CsCl-type MgTb / PBEsol / electron spin polarization in an energy window around E_F -73.75 % / largest local magnetic moment (spin contribution) 5.972 μ_B; vs lab value: ordered moment 7.34 μB (for Tb, 4.2 K, neutron diffraction)
LaYPdAu (Amm2, #38) / r2SCAN / total DOS at the Fermi energy calculated with SOC 0.64 per eV per atom
Au4In3Sb3 (P3m1, #156) / HSE06 / calculated band-gap energy 0.00 eV
amorphous Si76B24 oxynitride with 62% N / r2SCAN+rVV10 (remark: a learned potential made the glass) / harmonic phonon specific heat at 500 K 1.01 kJ/(kg K) / harmonic phonon specific heat at 600 K 1.09 kJ/(kg K)
LiBaPrO3 (P21/m, #11) / r2SCAN shifted to the HSE06 gap / refractive index in the long-wavelength limit 1.91 / optical dielectric constant 3.64 / index of refraction n for 589 nm light 1.95 / Δn (long-wavelength limit) 0.037 / optical anisotropy Δn (589 nm) 0.040 / constringence 34
alluaudite-type NaFe3(PO4)3 / r2SCAN+U / single-crystal elastic constant C44 35.8 GPa / single-crystal elastic constant C55 67.6 GPa / single-crystal elastic constant C66 37.5 GPa / single-crystal elastic constant C15 16.7 GPa / single-crystal elastic constant C25 -1.0 GPa / single-crystal elastic constant C35 -9.7 GPa
MgCd(NO2)4·2H2O (C2/c, #15) / r2SCAN / principal EFG component V_zz at the Mg site -1.71 ×10²¹ V/m² / magnesium electric field gradient (EFG) asymmetry parameter 0.14 / Mg quadrupolar coupling magnitude 8.21 MHz / highest nuclear quadrupole resonance frequency of magnesium 2.45 MHz / principal EFG component V_zz at the Cd site -6.12 ×10²¹ V/m² / cadmium electric field gradient (EFG) asymmetry parameter 0.08
LiVSeS (P63mc) / r2SCAN / electron DOS effective mass 4.0 mₑ / effective density of states for electrons at room temperature 2e+20 cm⁻³ / CB1–CB2 separation within the CBM spin channel 0.00 eV / hole mass 2.6 mₑ / m*_DOS,h 5.7 mₑ / valence band effective density of states N_v at room temperature 3.4e+20 cm⁻³
Ba2Ni2Au (Immm, #71) / r2SCAN / perceptual lightness L* 76 / CIELAB red-green coordinate a* -1 / CIELAB b* 0.00 / CIE 1976 a,b chroma 1
AgCuPtO4 (C2/m, #12) / r2SCAN / ratio of bulk modulus to shear modulus 3.92 / longitudinal wave speed c_L 4.76 km s⁻¹ / shear wave velocity 2.08 km s⁻¹ / average elastic wave velocity v_m 2.35 km s⁻¹ / T_D 305 K / κ_min 0.95 W m-1 K-1
MnPb4 (Fmmm) / SOGGA (remark: not the ground state; doubtful: the average over energy may be far from the value at the Fermi level itself, and can even change the other way) / N(E) within ~0.4 eV of E_F 0.686 states/eV per atom
In9Ga2Bi (P4/mmm, #123) / r2SCAN / g(E_F) 0.45 per eV per atom